Al1 Zn1 (No. 166) was studied in DFT-r2SCAN, where its mean atomic volume equals 15.2 Å³/atom.
Within r2SCAN+rVV10, K2PbTh2Te6 (C2/m) is found to have a mean atomic volume of 40.2 Å³/atom.
Within DFT (LDA), B2 PdCu is found to have a mean atomic volume of 12.6 Å³/atom. Experimentally, it has a volume of 13.34 Å³/atom (diffraction).
Within DFT-r2SCAN, Al5 Cu1 La1 Pt1 (No. 44) is found to have a mean atomic volume of 18.1 Å³/atom.